{"compound": "RbGa4O(OH)3F8", "space_group": "Cm", "method": "r2SCAN meta-GGA", "cell volume per atom [A^3/atom]": 13.1}
{"compound": "C16H14F3N5O", "space_group": "P21", "method": "r2SCAN+rVV10", "cell volume per atom [A^3/atom]": 9.5}
{"compound": "Ba2GaNbO6", "space_group": "P4/mmm", "system": "-2.4% uniaxial strain along [100]", "method": "DFT (PBEsol)", "cell volume per atom [A^3/atom]": 13.0}
{"compound": "FePtNi3", "space_group": "Cm", "method": "DFT (PBEsol)", "cell volume per atom [A^3/atom]": 11.8}
{"compound": "AgAlSe2", "space_group": "P3m1", "system": "+1.5% uniaxial strain along [1-100]", "method": "MACE-MPA-0 (machine-learned potential)", "cell volume per atom [A^3/atom]": 22.1, "measured": "unstrained AgAlSe2 (I-42d): volume = 23.83 Å³/atom (diffraction)"}
{"compound": "Al4GaN5", "space_group": "I-4m2", "method": "PET-OMAD-S+D3(BJ) (machine-learned potential)", "cell volume per atom [A^3/atom]": 10.5}
{"compound": "Ag2Au2In", "space_group": "C2/m", "method": "r2SCAN meta-GGA", "cell volume per atom [A^3/atom]": 18.1}
{"compound": "Na4Sr2SiP4", "space_group": "Cc", "method": "r2SCAN meta-GGA", "cell volume per atom [A^3/atom]": 24.6}
{"compound": "NdZnTl", "space_group": "P63/mmc", "method": "r2SCAN meta-GGA", "cell volume per atom [A^3/atom]": 24.7}
{"compound": "Pt4Cu3Al", "space_group": "I4/mmm", "system": "-1% biaxial strain in the (001) plane", "method": "DFT (PBEsol)", "cell volume per atom [A^3/atom]": 13.4}
{"compound": "MnAlGe", "space_group": "Pmmn", "system": "spins 90° spiral", "method": "r2SCAN meta-GGA", "remark": "doubtful", "cell volume per atom [A^3/atom]": 15.3, "measured": "MnAlGe (P4/nmm): volume = 15.15 Å³/atom (diffraction)"}
{"compound": "HfFe2Si2", "space_group": "Pbcm", "method": "r2SCAN meta-GGA", "cell volume per atom [A^3/atom]": 13.2}
{"compound": "Fe10CoPd", "space_group": "C2/m", "system": "uniaxial [010] strain of -1%", "method": "PET-OMat-S (machine-learned potential)", "cell volume per atom [A^3/atom]": 12.0}
{"compound": "TlHCl2", "space_group": "P21/m", "method": "r2SCAN+rVV10", "cell volume per atom [A^3/atom]": 24.7}
{"compound": "SiSe2F5", "space_group": "C2/m", "method": "r2SCAN+rVV10", "cell volume per atom [A^3/atom]": 15.5}
{"compound": "YMnTe3", "space_group": "P2/m", "method": "HSE06+D3", "cell volume per atom [A^3/atom]": 30.6}
{"compound": "Sn2Zn2TeSSe2", "space_group": "P3m1", "system": "2 + 2 superlattice", "method": "r2SCAN+rVV10", "cell volume per atom [A^3/atom]": 27.7}
{"compound": "CdMgSTe", "space_group": "I-4m2", "system": "at 2 GPa", "method": "r2SCAN meta-GGA", "cell volume per atom [A^3/atom]": 22.7}
{"compound": "MnGe (manganese monogermanide)", "space_group": "P213", "system": "↑↑↓↓", "method": "DFT (PBEsol)", "cell volume per atom [A^3/atom]": 12.5}
{"compound": "Sc4Ag2LiAl", "space_group": "R-3m", "method": "DFT (PBEsol)", "cell volume per atom [A^3/atom]": 19.5}
{"compound": "Heusler ScPd2Al", "method": "r2SCAN meta-GGA", "cell volume per atom [A^3/atom]": 15.9}
{"compound": "CuAu3", "space_group": "P4/mmm", "method": "r2SCAN meta-GGA", "cell volume per atom [A^3/atom]": 16.1, "measured": "CuAu3 (Pm-3m): volume = 17.07 Å³/atom (diffraction)"}
{"compound": "ordered Cd0.8Zn0.2S", "space_group": "R3m", "system": "under biaxial strain of +0.8% in the (0001) plane", "method": "DFT (PBEsol)", "cell volume per atom [A^3/atom]": 23.9}
{"compound": "SrMgAgSn2", "space_group": "I-4m2", "method": "PBEsol+D3(BJ)", "cell volume per atom [A^3/atom]": 24.5}